Simulation summary

| crystal | space group | method | result | expt. |
|---|---|---|---|---|
| rhombohedral indium lead antimonide (InPbSb2) | R-3m | AM05 | electronic density of states near the Fermi level (within about 0.2 eV) 0.576 states/eV per atom; ⟨vF⟩ 9.010 10⁵ m/s | - |
| tetragonal nickel iridium silicide (Ni5Ir4Si4) | I4/m | r²SCAN | ε2 at 0.5 eV excluding the intraband (Drude) term 68; ε2 at 0.75 eV excluding the intraband (Drude) term 50; ε2 at 1 eV excluding the intraband (Drude) term 38; ε2 at 1.25 eV excluding the intraband (Drude) term 33; ε2 at 1.5 eV excluding the intraband (Drude) term 31; ε2 at 2 eV excluding the intraband (Drude) term 21 | - |
| monoclinic iron palladium phosphide (FePdP6) | C2/m | r²SCAN | plasma frequency ωp 1.06 eV; rms band velocity at the Fermi level 3.83 ×10⁵ m/s; ρλ 181 ×10⁻¹⁶ Ω m²; minimum plasma frequency 0.79 eV; maximum plasma frequency 1.27 eV; ρλ product along the best axis 131 ×10⁻¹⁶ Ω m² | - |
| C2H2BClF3N | P-1 | r²SCAN+rVV10 | volume per atom 11.8 Å³ per atom | volume = 12.98 Å³/atom (173 K, diffraction) |